First-principles data

Compound; Symmetry; Functional; Maximum local magnetic moment [Bohr magnetons]; Magnetization [T]; Spin polarization ratio at the Fermi energy (absolute value) [%]; Energy of the lowest non-ferromagnetic order relative to the ferromagnetic state [meV per magnetic atom]; observed
MnN (manganese mononitride); F4̄3m, #216; r2SCAN+rVV10; 2.80; 0.00; 0.00; -150; MnN (theta-MnN, tetragonally distorted NaCl type, I4/mmm): ordered moment = 3.3 μB (for Mn, 300 K, neutron powder diffraction)